First-principles data

Within r2SCAN, AsCuF<sub>7</sub> [Imma, no. 74] is found to have a bulk over shear modulus of 1.59, a longitudinal sound speed of 3.13 km/s, a transverse sound speed of 1.83 km/s, a mean sound speed of 2.03 km/s, a Debye temperature of 250 K and a minimum lattice thermal conductivity of 0.65 W/(m K). BiNaO<sub>6</sub>Zr<sub>2</sub> [Imm2, no. 44] was studied in PBEsol, where its hole mass (harmonic mean over directions) equals 1.677 m_e. N on P's site next to a vacancy of P in zinc-blende GaP [F-43m] was studied in r2SCAN (remark: N_P–v_P can rearrange into a lower defect; v_P can rearrange into a lower defect), where its binding energy (positive if they attract) (N_P(0) + v_P(+3) → N_P–v_P(+3)) equals 0.15 eV, its binding energy (positive if they attract) (N_P(0) + v_P(+1) → N_P–v_P(+1)) equals 0.11 eV and its binding energy (positive if they attract) (N_P(0) + v_P(-1) → N_P–v_P(-1)) equals 0.21 eV. Ba<sub>3</sub>Bi<sub>2</sub>O<sub>9</sub>Zn [P-3m1, no. 164] was studied in r2SCAN, where its colour CIELAB (L*) equals 47, its colour CIELAB (a*) equals 0.00, its colour CIELAB (b*) equals 0.00 and its colour CIELAB (C*) equals 0.00. BRbSe<sub>3</sub> [P2<sub>1</sub>/c, no. 14] was studied in r2SCAN, where its magnetic moment equals 0.00 μB/atom. Within PET-OMAD-S (machine-learned potential), B2 ScZn [Pm-3m, no. 221] is found to have a shear modulus (Hill average) of 41.21 GPa, a Young's modulus (Hill average) of 104.5 GPa, an elastic constant C11 of 103.5 GPa, an elastic constant C12 of 60.57 GPa, an elastic constant C44 of 63.71 GPa and a Poisson's ratio (Hill average) of 0.267. Au<sub>2</sub>Cu<sub>8</sub>Ge [C2/m, no. 12] was studied in r2SCAN, where its nearest neighbours (Cu–Cu) equals 2.51 Å, its nearest neighbours (Cu–Ge) equals 2.56 Å and its nearest neighbours (Cu–Au) equals 2.59 Å. Within r2SCAN+rVV10 and r2SCAN, MgC2S2O6F6 [R-3] is found to have a strongest infrared line of 1248 cm-1, a strongest infrared line's intensity of 3147 km/mol, a total infrared intensity of 6776 km/mol and a highest polar longitudinal frequency of 1330 cm-1. Within r2SCAN+U, CuFeLa<sub>2</sub>O<sub>6</sub> [R-3, no. 148] is found to have a rms displacement at 298 K (O, c) of 0.101 Å and a rms displacement at 298 K (O, perpendicular to c) of 0.088 Å. Within HSE06, GaO<sub>6</sub>Y<sub>3</sub> [Cmc2<sub>1</sub>, no. 36] is found to have a theoretical least direct gap of 5.57 eV and a theoretical band gap with spin-orbit coupling of 5.45 eV. Experimentally, it has a band gap of 5.49 eV (powder, UV-visible absorption). Within r2SCAN, Sc2ZrCo [Pnma] is found to have a bulk modulus of 84 GPa. Ag<sub>4</sub>Ge<sub>2</sub>MnS<sub>7</sub> [Cc, no. 9] was studied in r2SCAN, where its electrons per atom (filled shells, Ag 4d) equals 9.8, its band centre from the valence band top (filled shells, Ag 4d) equals -2.99 eV, its electrons per atom (filled shells, Mn 3d) equals 5.3, its band centre from the valence band top (filled shells, Mn 3d) equals -2.75 eV, its electrons per atom (filled shells, Ge 4s) equals 1.2 and its band centre from the valence band top (filled shells, Ge 4s) equals -10.49 eV. Within r2SCAN+rVV10, rock-salt CsH [Fm-3m, no. 225] is found to have an energy above hull of 6 meV/atom, a cohesive energy of 1.85 eV/atom and a density of 3.58 g/cm³. In experiments on it, the cohesive energy is 82.7 kcal/mol (298 K) and the density is 3.41 g/cm³ (cubic). Within r2SCAN, Co<sub>2</sub>PtTi<sub>3</sub> [P4/mmm, no. 123] is found to have a sizes of spin moments (with spin-orbit coupling, Co) of 1.57 μB and a net spin moment (with spin-orbit coupling) of 2.86 μB per formula unit. Within r2SCAN, Ge<sub>5</sub>La<sub>2</sub>Rh<sub>3</sub> [Ibam, no. 72] is found to have a hydrostatic bulk modulus of 125 GPa. Within r2SCAN, GeN<sub>2</sub>PV<sub>4</sub> [P-6m2, no. 187] is found to have a log moment slope with log volume of 6.16 and a hydrostatic bulk modulus of 161 GPa.